Calculated properties

## ordered Mg0.5Zn0.5BeTe2 [Pc], antimony atom occupying a tellurium lattice site
the study of a defect (r2SCAN, against HSE06's band edges, with one trapped carrier's self-interaction removed) results
defect formation energy for a midgap Fermi level, minimized over the allowed atomic chemical potentials: 0.44 eV

## copper cobalt titanium sulfide (Cu2CoTi3S8) [R-3m]
DFT (r2SCAN) results
resistivity × MFP, worst axis: 54.5 ×10⁻¹⁶ Ω m²
degree of spin polarization of the current: 78 %

## barium silver scandium selenide (BaAg2ScSe4) [I222]
r2SCAN+rVV10 results
V/N: 26 Å³ per atom

## Se2S [C2]
r2SCAN+rVV10 and r2SCAN results
remark: signs depend on the cell's orientation
e34 coefficient: -0.15 C/m²
e36 coefficient: -0.03 C/m²

## intermetallic HfPtAl [P-62m]
PBEsol + spin-orbit coupling results
electrical resistivity along the a axis at 300 K: 280 μΩ cm
c-axis resistivity at 300 K: 42 μΩ cm

## NbIr3 [Pm-3m]
DFT (r2SCAN) results
4d-projected electron count per Nb site in the occupied bands: 4.1
centroid of the occupied Nb 4d PDOS (EF = 0): -3.83 eV
5d-projected electron count per Ir site in the occupied bands: 7.9
centroid of the occupied Ir 5d PDOS (EF = 0): -3.64 eV

## strontium yttrium vanadium oxide (Sr2YVO6) [C2/m]
DFT (r2SCAN) results
V/N: 13 Å³ per atom

## Sr2Co2CP2 [C2/m]
DFT (r2SCAN) results
bulk modulus B: 78 GPa

## L12 Mn3Ge, ε_biax = -1% in the (001) plane
PET-OMat-S (machine-learned potential) results
softest optical mode frequency at q = 0 (negative if unstable): 197.2 cm⁻¹

## Ge9S16Se75 glass
r2SCAN+rVV10 results
remark: a learned potential made the glass
mass density: 3.891 g/cc
modulus of elasticity in tension: 12.341 GPa
average number of nearest neighbors per atom: 2.180
avg. bond length: 2.325 angstrom
formation energy E_f: 0.012 eV atom⁻¹

## lanthanum cobalt germanide (La2CoGe3) [Fmmm]
DFT (r2SCAN) results
5d-projected electron count per La site in the occupied bands: 2.1
centroid of the occupied La 5d PDOS (EF = 0): -2.30 eV
4f-projected electron count per La site in the occupied bands: 0.2
centroid of the occupied La 4f PDOS (EF = 0): -1.59 eV
3d-projected electron count per Co site in the occupied bands: 7.8
centroid of the occupied Co 3d PDOS (EF = 0): -1.95 eV

## C5H5CoN5O3 [P-1]
r2SCAN+rVV10 results
C44: 11.8 GPa
C55: 9.9 GPa
C66: 12.7 GPa
C14: -8.0 GPa
C15: -2.8 GPa
C16: 4.9 GPa

## intermetallic CaSc2Ru [P4/mmm]
DFT (r2SCAN) results
real part of the relative permittivity at 633 nm: -0.62
imaginary dielectric function ε2(633 nm): 13

## BaRhN [P42/mmc]
DFT (r2SCAN) results
remark: metallic, and in good metals electrons carry most of the heat
bulk modulus divided by modulus of rigidity: 2.36
longitudinal speed of sound: 4.77 km s⁻¹
transverse elastic wave velocity vt: 2.48 km s⁻¹
average sound speed v_avg: 2.78 km s⁻¹
characteristic Debye temperature Θ: 302 K
amorphous limit of the lattice thermal conductivity: 0.72 W/(m·K)

## PdAu2F6 [P-1]
r2SCAN+rVV10 and r2SCAN results
average longitudinal optical (LO) phonon energy: 44 meV

## intermetallic PtZnCo7 [Imm2]
PBEsol+DMFT results
largest local d moment surviving at long times in the paramagnet: 0.892 Bohr magnetons
largest equal-time local magnetic moment of any d shell: 1.634 Bohr magnetons
m*/m_band: 2.352

## intermetallic Th5Pb3 [P63/mcm]
DFT (r2SCAN) results
remark: metallic, and in good metals electrons carry most of the heat
bulk modulus divided by modulus of rigidity: 2.26
longitudinal speed of sound: 3.21 km s⁻¹
transverse elastic wave velocity vt: 1.69 km s⁻¹
average sound speed v_avg: 1.89 km s⁻¹
characteristic Debye temperature Θ: 177 K
amorphous limit of the lattice thermal conductivity: 0.36 W/(m·K)

## orthorhombic perovskite SrSnO3 [Pnma], nitrogen atom occupying an oxygen lattice site, Wyckoff position 8d at (0.22, 0.54, 0.72)
r2SCAN with HSE06 band edges results
E(+/0) - E_VBM: 1.37 eV
E_CBM - E(+/0): 2.16 eV
E(0/-) - E_VBM: 2.43 eV
E_CBM - E(0/-): 1.10 eV

## Co2MnAl [Fm-3m], at 300 K
DFT (r2SCAN) results
frequency at which the normalised accumulated lattice thermal conductivity reaches 50%: 144 cm⁻¹
frequency at which the normalised accumulated lattice thermal conductivity reaches 90%: 225 cm⁻¹

## Ca3GeN3 [R-3]
DFT (r2SCAN) results
ab-plane effective electron mass: 0.73 m₀
electron effective mass along the c axis: 1.4 m₀

## orthorhombic SrSnO3(010)/tetragonal Si3Ge(110) [diamond structure (100)] junction
r2SCAN+rVV10 with HSE06 band edges results
VBO (film − the substrate): -2.81 eV
CBO (film − the substrate): -0.06 eV

## BaNi(SO4)2 (100) surface [C2/m], outermost layer O, subsurface O and S, from the bulk band edges
r2SCAN+U results
surface electron affinity: 3.6 eV

## zinc indium oxide (ZnIn2O4) [Pnma], at T = 300 K
DFT (r2SCAN) results
upper cut-off frequency enclosing 50% of the integrated spectral thermal conductivity κ(ω) for 100 nm grains: 78 cm⁻¹
upper cut-off frequency enclosing 90% of the integrated spectral thermal conductivity κ(ω) for 100 nm grains: 192 cm⁻¹

## Ba2InO3F [P4/nmm], barium monovacancy, Wyckoff position 2c at (0.25, 0.25, 0.38), growth conditions giving the defect its lowest formation energy
r2SCAN with HSE06 band edges results
remark: further charges may be stable
formation energy (charge +2, Fermi level at VBM): 4.26 eV
formation energy (charge -1, Fermi level at VBM): 3.81 eV
formation energy (charge -2, Fermi level at VBM): 4.58 eV

## intermetallic Mg6IrAg5 [Immm]
DFT (r2SCAN) results
interband ε2 at 0.5 eV: 147
interband ε2 at 0.75 eV: 65
interband ε2 at 1 eV: 32
interband ε2 at 1.25 eV: 20
interband ε2 at 1.5 eV: 14
interband ε2 at 2 eV: 12

## scandium telluride (ScTe) [P63/mmc]
DFT (r2SCAN) results
V/N: 25 Å³ per atom
expt.: volume 24.71 Å³/atom (293 K, diffraction)

## AgNiTe [F-43m]
DFT (r2SCAN) results
computed band gap Eg: 0.0 eV

## BiVO(PO4) [P-1]
r2SCAN+U results
shear modulus: 41.6 GPa
modulus of elasticity in tension: 106 GPa
Poisson's ratio σ: 0.28
ρ: 5.98 g/cc
bulk modulus −V(∂P/∂V): 76.9 GPa
Ranganathan–Ostoja-Starzewski anisotropy index: 1.8

## BaGa2GeTe5 [P-1]
r2SCAN+rVV10 results
formation enthalpy: -0.7 eV atom⁻¹

## CdS [R3m], holes
HSE06 + spin-orbit coupling results
thermopower S with 1e+18 carriers/cm³ at 900 K: 727 μV/K
thermopower S with 1e+19 carriers/cm³ at 900 K: 529 μV/K
thermopower S with 1e+20 carriers/cm³ at 900 K: 333 μV/K
thermopower S with 1e+21 carriers/cm³ at 900 K: 152 μV/K

## intermetallic PtAu2Ga6 [Immm]
DFT (r2SCAN) results
resistivity × MFP, worst axis: 10.9 ×10⁻¹⁶ Ω m²

## LaAlB2O6 [R-3]
DD-RSH-CAM results
computed Eg^dir: 9.116 eV